amorphous Ge0.19Te0.44S0.37 by r2SCAN+rVV10 (remark: a learned potential made the glass; the alloy has partly unmixed; this method failed its lab check; its conductivities tend to be low) => AF thermal conductivity at 300 K 0.139 W m-1 K-1, α(300 K) 0.115 mm²/s
TlSrLaBr6 in P-31c by r2SCAN+rVV10 => volume per atom 38.9 Å³ per atom
TiFe4Ir in F-43m, spins tetrahedral by DFT (r2SCAN) => net spin moment 0.00 μB/atom
Rb2K3CuAs2 in P63/mmc by r2SCAN with spin–orbit coupling => SOC-induced valence-band spin splitting 0.00 meV, valence-band spin-splitting strength α_v 0.00 eV Å, spin-splitting energy ΔE (CB) 0.00 meV, conduction-band spin-splitting constant α 0.00 eV Å
K2Li2MoO4 in C2/m by hybrid DFT (HSE06) (remark: doubtful) => harmonic average of the effective mass of holes over crystal directions 3.384 m₀
GaAl4P5 in Imm2, native aluminum interstitial (Al_i) by r2SCAN with HSE06 band edges (remark: further charges may be stable) => (0/+) defect level above the top of the valence band 2.23 eV, (0/+) defect level below the bottom of the conduction band 0.05 eV
Sc4SiTe3 in P2/c, (010) surface by DFT (r2SCAN) => E_surf 0.63 J m-2
LiAlSe2 in R-3m by hybrid DFT (HSE06) => theoretical energy gap 2.32 eV; vs experiment: LiAlSe2 (Pna21): band gap = 3.6 eV (powder, optical band gap)
TiAgAl2 in P4mm by hybrid DFT (HSE06) (remark: doubtful: it includes the strain energy of another functional's geometry) => formation energy -0.10 eV atom⁻¹
K2Ba2BiSb in P-4m2, -1.5% biaxial strain in the (100) plane by DFT (r2SCAN) => frequency of the lowest Γ-point optical mode (negative values denote imaginary frequencies) 29.49 1/cm, average ε_∞ 5.795, polarization-averaged long-wavelength refractive index 2.407
CuIn2SbSe2 in I-4m2 by MACE-MPA-0 (machine-learned potential) => frequency of the lowest Γ-point optical mode (negative values denote imaginary frequencies) 40.65 1/cm
CdSnZn2Te4 in C2/m, (100) surface, 13.7 Å film by optPBE-vdW (remark: doubtful: it includes the strain energy of another functional's geometry) => E_surf 0.32 J m-2
MgRuO4 in Pnc2 by DFT (r2SCAN) => net spin moment 0.00 μB/atom
Pd2AuIn in Fm-3m by DFT (r2SCAN) => Bader volume averaged over Pd sites 16.6 Å3, Bader volume averaged over Au sites 18.5 Å3, Bader volume averaged over In sites 15.1 Å3
SrNiAgGe2 in I-4m2 by DFT (r2SCAN) => real part of the dielectric function at 633 nm 1.6, dielectric loss factor ε″ at 633 nm wavelength 8.3
Ta2Se in P4/nmm by r2SCAN+rVV10 => exfoliation energy per unit area 34.3 meV/Å²
cubic Nb (110) on top of rhombohedral PtCoO2 (01-12) by r2SCAN+rVV10 => work per unit area to separate the interface into two free surfaces 4.01 J m-2, smallest cross-interface atomic separation 1.99 Å, Φ(film) − Φ(substrate) -0.398 eV
hR24-WB3 in R-3m by DFT-PBEsol => frequency of the lowest Γ-point optical mode (negative values denote imaginary frequencies) 191.8 1/cm
baddeleyite (ZrO2), fluorine–gallium defect pair (F_i–Ga_Zr) by hybrid DFT (HSE06) (remark: Ga_Zr–F_i(+1) can rearrange into a lower defect; a lower state of Ga_Zr–F_i(+1) may be missing; the host may rearrange around Ga_Zr(+2); F_i(+1) can rearrange into a lower defect; F_i can rearrange into a lower defect) => E_b (Fermi level at the host's own trapped hole's level, energy cost of separating the pair) 1.90 eV
Ni5In in P6/mmm by DFT (r2SCAN) => shear elastic modulus 71 GPa, modulus of elasticity in tension 187 GPa
Zr5P2Te4 in R-3m by r2SCAN+rVV10 => Te 5p orbital occupancy per atom 4.3, occupied Te 5p band center relative to the Fermi level -3.43 eV
Sr2InRhO6 in Fm-3m by DFT (r2SCAN) => net spin moment 0.20 μB/atom
Co5CuAl4 in P4/mmm, at 2.5 GPa by PBEsol+DMFT => maximum long-time d-shell magnetic moment in the paramagnetic phase 0.358 μB, maximum instantaneous local moment of a d shell 1.417 μB, m*/m_band 1.581
SrAgBi in I4_1md by r2SCAN+D3(BJ) => near-Fermi-level density of states (DOS, window half-width ≈ 0.2 eV) 0.197 states/eV per atom